DFT results

| crystal | symmetry | case | method | remark | highest Γ-point phonon frequency [cm⁻¹] | experiment |
|---|---|---|---|---|---|---|
| trigonal TiV2Si2C5 | P3m1 | - | DFT (PBEsol) | without LO-TO splitting | 788 | - |
| cubic RbPdF3 | Pm-3m | - | DFT (r2SCAN) | without LO-TO splitting | 431 | - |
| tetragonal Ba2Pd | I4/mmm | - | AM05 | without LO-TO splitting | 100 | - |
| Y3AlSe6 | Cmc21 | - | r2SCAN+rVV10 | without LO-TO splitting | 390 | - |
| monoclinic Nd(HF)(BF4)2F | P2_1/m | - | DFT (r2SCAN) | without LO-TO splitting | 3285 | - |
| monoclinic SrVF7 | P2_1/m | - | DFT (r2SCAN) | without LO-TO splitting | 676 | - |
| rhombohedral caesium niobate | R3m | - | DFT (r2SCAN) | without LO-TO splitting | 682 | - |
| Y7ScO12 | C2/c | - | r2SCAN0 | without LO-TO splitting | 619 | - |
| rock-salt ZnS | Fm-3m | - | DFT (PBEsol) | without LO-TO splitting | 107 | ZnS (F-43m): highest zone-centre phonon 277 cm⁻¹ (Raman scattering at room temperature) |
| rhombohedral TiCo2Al2 | R3m | - | DFT (PBEsol) | without LO-TO splitting | 353 | - |
| tetragonal Co2CrTe4 | P-42m | - | r2SCAN+rVV10 | not the ground state; doubtful; without LO-TO splitting | 299 | - |
| orthoferrite SmFeO3 | Pnma | - | r2SCAN+U | without LO-TO splitting | 655 | highest zone-centre phonon 640.5 cm⁻¹ (powder, 80 K, Raman) |
| orthorhombic strontium stannate | Cmcm | under uniaxial strain of -0.8% in the [100] direction | DFT (PBEsol) | without LO-TO splitting | 656 | - |
| cubic CrFeCoPb | F-43m | - | DFT (PBEsol) | without LO-TO splitting | 220 | - |
| tetragonal K2ScSi4O10F | I4/m | - | DFT (r2SCAN) | without LO-TO splitting | 1146 | - |
| tetragonal LaAuCuGa2 | P4/nmm | - | SevenNet-l3i5 (machine-learned potential) | without LO-TO splitting | 206 | - |
| monoclinic SnHg2TeSSe | P2_1 | - | PET-MAD-S 1.6 (machine-learned potential) | without LO-TO splitting | 277 | - |
| trigonal MgCeCo2P2 | P-3m1 | - | SevenNet-l3i5 (machine-learned potential) | without LO-TO splitting | 324 | - |
| CuPbSiP3 | Cm | - | PET-OMat-S (machine-learned potential) | without LO-TO splitting | 459 | - |
| monoclinic tritin tetroxide | P2_1/c | - | DFT (LDA) | without LO-TO splitting | 701 | Sn3O4 (monoclinic, P21/c): highest zone-centre phonon 700 cm⁻¹ (film, 295 K, Raman) |
| rhombohedral Sn3Ge7 | R3m | - | GFN1-xTB (tight binding) | without LO-TO splitting | 244 | - |
| cubic spinel zinc gallate | - | uniaxially strained by +3% along [110], zero transverse strain | DFT (PBEsol) | without LO-TO splitting | 655 | unstrained ZnGa2O4 (Fd-3m): highest zone-centre phonon 714 cm⁻¹ (Raman) |
| MgZnTl2F6 | Fm-3m | - | PET-MAD-S 1.6 (machine-learned potential) | without LO-TO splitting | 463 | - |
| monoclinic K2NaInCl6 | P2_1/c | - | r2SCAN+rVV10 | without LO-TO splitting | 285 | - |